We ran PBEsol on GeC2O6 in C222 (remark: doubtful) and found that its orientationally averaged effective hole mass (harmonic average) is 2.215 m0.
We ran LDA on lithium iodide (LiI) in Fm-3m (biaxial ε∥ = -0.75%, (001) plane) and found that its orientationally averaged effective hole mass (harmonic average) is 0.626 m0, its E(ε) − E(0) is 0.517 meV/atom and its mean in-plane normal stress in the tension-positive convention is -0.436 GPa.
When InAl2P2As in I-4m2 (in the InAl2P2Sb lattice) is calculated with PBEsol, the orientationally averaged effective hole mass (harmonic average) is 0.199 m0.
We ran LDA on 3C-carborundum (under uniaxial strain of +2.4% in the [110] direction, other dimensions fixed) and found that its orientationally averaged effective hole mass (harmonic average) is 0.499 m0, its E(ε) − E(0) is 9.026 meV/atom and its tension-positive uniaxial stress is 11.70 GPa. Experimentally, unstrained SiC (3C, F-43m) has a hole mass of 0.45 m_e.
We ran PBEsol on aluminium arsenide (AlAs) and found that its orientationally averaged effective hole mass (harmonic average) is 0.229 m0, its Hill-averaged shear modulus GH is 39.59 GPa, its VRH Young's modulus is 100.4 GPa, its C11 is 108.1 GPa and its C12 is 54.41 GPa. As measured, AlAs (F-43m) has a shear modulus of 44 GPa, a Young's modulus of 116 GPa, a C11 of 119.9 GPa (zincblende) and a C12 of 57.5 GPa (zincblende).
We ran LDA on B4Sb3P in P-43m and found that its orientationally averaged effective hole mass (harmonic average) is 0.332 m0 and its mixing energy relative to BP and BSb in the F-43m structure is 87.70 meV/atom.
When NaNS2 in Imm2 is calculated with rSCAN, the orientationally averaged effective hole mass (harmonic average) is 2.532 m0.
We ran LDA on wurtzite ZnS in P63mc (+3% uniaxial strain along [1-100]) and found that its orientationally averaged effective hole mass (harmonic average) is 0.464 m0, its E(ε) − E(0) is 4.804 meV/atom and its tension-positive uniaxial stress is 2.807 GPa. In the lab, unstrained ZnS (P63mc) shows a hole mass of 0.49 m_e (in the basal plane, top).
We ran TPSS on zinc-blende aluminum monophosphide in F-43m (biaxial ε∥ = -1.5%, (001) plane) and found that its orientationally averaged effective hole mass (harmonic average) is 0.366 m0, its E(ε) − E(0) is 3.952 meV/atom and its mean in-plane normal stress in the tension-positive convention is -2.016 GPa.
We ran PBE+D3(BJ) on ZnSiN2 in R3m (-0.75% biaxial strain in the (0001) plane) and found that its orientationally averaged effective hole mass (harmonic average) is 0.610 m0, its Hill-averaged shear modulus GH is 92.54 GPa, its VRH Young's modulus is 238.2 GPa, its C11 is 337.5 GPa and its C12 is 120.2 GPa.
When Al2PAs in P3m1 (biaxial ε∥ = +1.2%, (11-20) plane) is calculated with PBE, the orientationally averaged effective hole mass (harmonic average) is 0.311 m0, the E(ε) − E(0) is 2.995 meV/atom and the mean in-plane normal stress in the tension-positive convention is 1.820 GPa.
When La2ScAlO6 in P4/mmm (at a pressure of 2 GPa) is calculated with PBE, the orientationally averaged effective hole mass (harmonic average) is 0.764 m0.
When Ga4SeS3 in Pm is calculated with PBEsol, the orientationally averaged effective hole mass (harmonic average) is 0.535 m0.
When Li2PdO2 in Immm (under uniaxial strain of -2.25% in the [010] direction, other dimensions fixed) is calculated with PBE (remark: doubtful), the orientationally averaged effective hole mass (harmonic average) is 1.507 m0.
We ran TPSS on B2 caesium iodide and found that its orientationally averaged effective hole mass (harmonic average) is 0.905 m0.
When beta-strontium carbodiimide in R-3m (biaxial ε∥ = -1.6%, (0001) plane) is calculated with mBJ, the orientationally averaged effective hole mass (harmonic average) is 1.020 m0.
We ran optB88-vdW on KPbCl3 in Pm-3m and found that its orientationally averaged effective hole mass (harmonic average) is 0.206 m0, its Hill-averaged shear modulus GH is 8.77 GPa, its VRH Young's modulus is 23.55 GPa, its C11 is 61.33 GPa and its C12 is 6.91 GPa.
We ran optB88-vdW on ScInN2 in P-4m2 (biaxial ε∥ = +0.5%, (001) plane) and found that its orientationally averaged effective hole mass (harmonic average) is 1.121 m0.
We ran PBEsol on In3GaP4 in P-43m and found that its orientationally averaged effective hole mass (harmonic average) is 0.147 m0, its Hill-averaged shear modulus GH is 36.26 GPa, its VRH Young's modulus is 92.88 GPa, its highest Γ-point phonon frequency of the simulation cell is 327.2 1/cm, its mixing energy relative to InP and GaP in the F-43m structure is 16.00 meV/atom and its Poisson's ratio (Voigt–Reuss–Hill average) is 0.281.
We ran PBEsol on KLi3I4 in Pm-3m and found that its orientationally averaged effective hole mass (harmonic average) is 0.716 m0, its Hill-averaged shear modulus GH is 10.19 GPa, its VRH Young's modulus is 25.77 GPa, its highest Γ-point phonon frequency of the simulation cell is 197.6 1/cm, its Poisson's ratio (Voigt–Reuss–Hill average) is 0.265 and its longitudinal sound velocity vl (polycrystalline) is 2.909 km s⁻¹.
We ran PBE on Al4P3As in P-4m2 and found that its orientationally averaged effective hole mass (harmonic average) is 0.318 m0.
We ran PBEsol on wurtzite magnesium monoxide in P63mc (in the ZnO lattice) and found that its orientationally averaged effective hole mass (harmonic average) is 1.040 m0.
When CaMg2Bi2 in P-3m1 is calculated with PBEsol+D3(BJ), the orientationally averaged effective hole mass (harmonic average) is 0.125 m0. Experiment gives CaMg2Bi2 (P-3m1) a hole mass of 0.46 m_e (single crystal, density-of-states mass from room-temperature Seebeck and Hall data).
When HSe in P41212 is calculated with LDA, the orientationally averaged effective hole mass (harmonic average) is 1.606 m0, the Hill-averaged shear modulus GH is 12.72 GPa, the VRH Young's modulus is 31.77 GPa, the C11 is 34.82 GPa and the C12 is 14.27 GPa.